DFT results

Sn3GeO8 in Pmmm, N substituting for O (site 4 of 4), 1 in 16 | HSE06@PBE | calculated widest gap near the Fermi level: 2.609 eV | calculated gap between filled and empty levels: 2.609 eV | net spin moment of the cell: 1 μB
palmierite-type Ba<sub>3</sub>Nb<sub>2</sub>O<sub>8</sub>, Bi dopant on a Nb site (Bi<sub>Nb</sub>), 1 of 4 replaced | DD-r2SCANH+SOC | calculated widest gap near the Fermi level: 5.317 eV | calculated gap between filled and empty levels: 5.317 eV
β-GaS in P63/mmc, Ta substituting for Ga, 1 in 16 | GW (G₀W₀@r2SCAN) | calculated widest gap near the Fermi level: 0.722 eV | calculated gap between filled and empty levels: 0.620 eV [measured: undoped GaS (P63/mmc): band gap 2.5 eV]
CdTiTeO<sub>6</sub> in P312, neutral interstitial Cu (Cu<sub>i</sub>), simulation box of 27 atoms | r²SCAN | calculated widest gap near the Fermi level: 0.422 eV | calculated gap between filled and empty levels: 0.000 eV
La<sub>4</sub>Cu<sub>4</sub>O<sub>4</sub>SSe<sub>3</sub> in P4mm | PBEsol+U | calculated widest gap near the Fermi level: 1.856 eV | calculated gap between filled and empty levels: 1.856 eV
NaScP2S6 in Fdd2, Bi substituting for S (site 2 of 3), 1 in 24 | SOGGA (remark: doubtful) | calculated widest gap near the Fermi level: 1.009 eV
CdHgZn<sub>4</sub>S<sub>6</sub> in P3m1 | sX-LDA | calculated widest gap near the Fermi level: 1.621 eV | calculated gap between filled and empty levels: 1.621 eV
Sn<sub>2</sub>TiO<sub>4</sub> in P4<sub>2</sub>/mbc, As dopant on a Ti site (As<sub>Ti</sub>), 1 of 4 replaced | DD-r2SCANH (remark: doubtful: the k-mesh, or the interpolation on it, may be too coarse) | calculated widest gap near the Fermi level: 0.774 eV | net spin moment of the cell: 0.000 μB | largest spin moment on one atom: 0.000 μB [measured: Sn2TiO4 (P42/mbc): optical gap 1.5 eV (roughly, the onset of the photovoltage, at an unstated temperature, by surface photovoltage spectroscopy, on a powder)]
CsZn4P2As in P4/mmm, neutral missing phosphorus atom, cell size N_atoms = 32 | HSE06 (remark: doubtful) | calculated widest gap near the Fermi level: 0.499 eV | net spin moment of the cell: 1 μB
W3MoSe7Te in Pm, neutral Te-on-Se antisite (site 6 of 7), 24-atom cell | optB88-vdW | calculated widest gap near the Fermi level: 0.873 eV | calculated gap between filled and empty levels: 0.873 eV
MgAl<sub>2</sub>Se<sub>4</sub> in P-42m | HSE12 | calculated widest gap near the Fermi level: 3.394 eV | calculated gap between filled and empty levels: 3.394 eV
NaRaIrH<sub>6</sub> in F-43m | r2SCAN0 | calculated widest gap near the Fermi level: 5.473 eV | calculated gap between filled and empty levels: 5.473 eV
wurtzite CdTe in P63mc | PBEsol | calculated widest gap near the Fermi level: 0.687 eV | calculated gap between filled and empty levels: 0.687 eV [measured: CdTe (P63mc): band gap 1.47 eV (film, UV-Vis absorption)]
ZnGa2SSe3 in P1 | RS-DDH | calculated widest gap near the Fermi level: 2.778 eV | calculated gap between filled and empty levels: 2.778 eV
HfGeSiN<sub>4</sub> in I2<sub>1</sub>2<sub>1</sub>2<sub>1</sub> | HSE06 | calculated widest gap near the Fermi level: 3.908 eV | calculated gap between filled and empty levels: 3.908 eV
AlGeTe<sub>3</sub>, neutral Te-site vacancy (V<sub>Te</sub>) in a sheet, simulation box of 40 atoms | HSEsol | calculated widest gap near the Fermi level: 1.753 eV | calculated gap between filled and empty levels: 1.753 eV